Crystal  Symmetry  Case  Functional  Result  experiment
KAu₃Se₂  P3̄m1  compare: mixture  PBE against the same mixture  energy above the competing phase assemblage with the Perdew-Burke-Ernzerhof functional -34 meV/atom  -
Be  P6₃/mmc  -  DFT-r2SCAN  average volume per atom 8 Å3/atom  volume = 8.11 Å³/atom (diffraction)
P/Cl co-doped ZnTe (P: 10^18.3 cm⁻³, Cl: 10^17 cm⁻³, growth temperature: 625 °C, anion share: 0.8)  -  -  VASP (PBEsol with hybrid band edges)  log10 hole carrier concentration (cm-3) 18.12; log10 concentration at the solubility limit (at./cm³) 17.76; dopant supersaturation 0.197 eV  -
Sc₂PBr₂  P3̄m1  -  r2SCAN+rVV10  net magnetic moment μ 0.0 Bohr magnetons per atom  -
Sr2FeMoO6  Fm-3m  -  DFT-r2SCAN  net magnetic moment μ 0.4 Bohr magnetons per atom  Sr2FeMoO6 (I4/m): saturation moment per atom = 0.3 μB (magnetization)
K₂Ba₂SbAs  P6̄m2  element: Ba  PET-OMAD, harmonic (on a structure that the potential relaxed and DFT didn't)  lowest Γ-point optical phonon frequency from a machine-learned potential (negative if imaginary) 48 cm⁻¹; ML-potential frequency of the top Gamma-point phonon excluding the LO shift 135 cm⁻¹; lowest cell-doubling zone-boundary phonon frequency (MLIP, imaginary modes shown as negative) 28 cm⁻¹; largest imaginary phonon frequency from a machine-learning potential (given as negative, 0 if none) 0 cm⁻¹; maximum phonon frequency (machine-learning potential) 152 cm⁻¹; mean phonon frequency ⟨ω⟩ (MLIP) 88 cm⁻¹  -
Na₂LiAuSe₂  Ibam  -  DFT-r2SCAN  average volume per atom 24 Å3/atom  -
K₂CuP  Cmcm  -  r2SCAN+rVV10  pressure derivative of the average refractive index (dn/dP) 22.56 10⁻³ per GPa; max. stress optical coefficient (SOC) 99.1 per TPa; maximum acousto-optic figure of merit M2 for longitudinal waves 183.47 10⁻¹⁵ s³/kg; max. Brillouin FOM (n⁷p²/ρv) 715.9 10⁻⁹ m² s/kg  -